Compound  Symmetry  System  Theory  Remark  Result  experimental value
ZnInGaO4  No. 160  Ba(In) center  HSE06  further charges may be stable  PL FWHM (300 K, electron capture, initial charge 0) 0.55 eV  -
perovskite CaSnO3  -  -  HSE06  -  computed band gap Eg 4.2 eV  band gap = 4.6 eV (powder, diffuse reflectance)
Sr3Ca3SeTeS4  No. 1  (1,1) superlattice  PET-OMat-S (machine-learned potential)  -  volume per atom 28 A^3/atom  -
Na(100) grown on ZrRh3(100)  -  -  r²SCAN+rVV10  -  interfacial work of separation 1.51 J m-2; shortest distance across the interface 2.77 Å; work function difference (Na minus ZrRh3) -2.12 eV  -
Pb3Ge5  No. 38  +2.25% (010) biaxial strain, out-of-plane dimension fixed  PBEsol  -  lowest zone-center optical phonon frequency (negative if imaginary) 23.89 cm-1  -
SrCuAl2Si  No. 107  -  r2SCAN  metallic, and in good metals electrons carry most of the heat  ratio of bulk to shear moduli (K/G) 1.32; longitudinal sound velocity 6.19 km s⁻¹; shear wave velocity 3.80 km s⁻¹; mean sound speed 4.19 km s⁻¹; Debye temperature (ΘD) 468 K; κph,min 1.1 W m⁻¹ K⁻¹  -
ordered Cs2Hg1.5Zn1.5GeSe6  No. 5  temperature: 100  r2SCAN  -  κL along c at 100 K (r2SCAN-BTE) 0.41 W m⁻¹ K⁻¹  -
BaPd4Au8  No. 139  -  r2SCAN  -  volume per atom 19 A^3/atom  -
In2Ag2Sn3  No. 139  -  LDA  -  DOS near EF (about ±0.2 eV) 0.419 states/eV per atom  -
ThTe3  P21/m  -  r²SCAN+rVV10  -  ΔE_hull 0.0 meV/atom; E_coh per atom 4.61 eV atom⁻¹; crystal density 7.15 g cm⁻³; ΔHf (incl. SOC) -1.137 eV atom⁻¹  density = 7.4 g/cm³ (monoclinic, pycnometric)
Th7Co3  No. 186  -  r2SCAN  -  bulk resistivity times mean free path along the axis where the product is largest 27.3 ×10⁻¹⁶ Ω m²  -
PbMn2S6  No. 162  -  PBEsol  not the ground state  ΔEf -0.4 eV atom⁻¹  -
CrGaB2O6  R-3  spins parallel  AM05  -  largest on-site spin moment 2.402 Bohr magnetons  -
VMn2Ga5  I4/mmm  -  r2SCAN  -  bulk resistivity times mean free path along the axis where the product is largest 21.6 ×10⁻¹⁶ Ω m²; charge-current spin polarization Pj 35 %  -
Y27SbN26  No. 225  -  r²SCANh  -  ΔEf -1.8 eV atom⁻¹  -
Zr5Ga2C3  No. 166  -  r2SCAN  -  average interband ε₂ between 800 and 2500 nm 22  -
Gd(IO3)3  P21/c  -  r2SCAN  -  ΔEf -1.0 eV atom⁻¹  Gd(IO3)3 (phase not stated): formation enthalpy = -327 kcal/mol, or -1.09 eV/atom (298 K)
LuBi3O6  No. 148  hole carriers  HSE06 + spin-orbit coupling  -  max. power factor/τ (T = 300 K) 11 ×10¹⁰ W/(m K² s); max. power factor/τ (T = 600 K) 12 ×10¹⁰ W/(m K² s); max. power factor/τ (T = 900 K) 14 ×10¹⁰ W/(m K² s)  -
Ba6Ag2Zn  No. 69  -  r²SCAN+rVV10  -  imaginary part of the interband dielectric function at 3 eV 5.1; imaginary part of the interband dielectric function at 5 eV 3.3  -
Mg5Zn2In  No. 69  O(i) (q = 0) center, 32-atom cell, μi = μi(pure element)  r2SCAN  -  E_form -4.5 eV  -
ZnSnSbAs  No. 24  -  r²SCAN+rVV10  -  shear modulus μ 30.1 GPa; elastic modulus 76.6 GPa; Poisson's ratio 0.27; crystal density 5.66 g cm⁻³; bulk modulus B 56.1 GPa; universal elastic anisotropy index 0.55  -
NiRhP  No. 129  V(Ni) (q = 0) center, Ni-rich  r2SCAN  -  unrelaxed defect formation energy 0.84 eV; total magnetic moment change ΔM 0.0 Bohr magnetons  -
Y2CuGaGe2  No. 25  -  r2SCAN  -  volume per atom 20 A^3/atom  -
ordered LiMg0.5Zn0.5PdGa  No. 115  -  r2SCAN  -  unscreened Drude plasma energy 7.62 eV; smallest principal value of unscreened ħω_p 7.14 eV; ħω of the lowest plasmon 13.65 eV; quasi-static Q_LSPR (−ε1/ε2) at 633 nm 2.9; solar-weighted absorptance of an optically thick sample 23 %; light transmittance τv of a 10 nm layer 58 %  -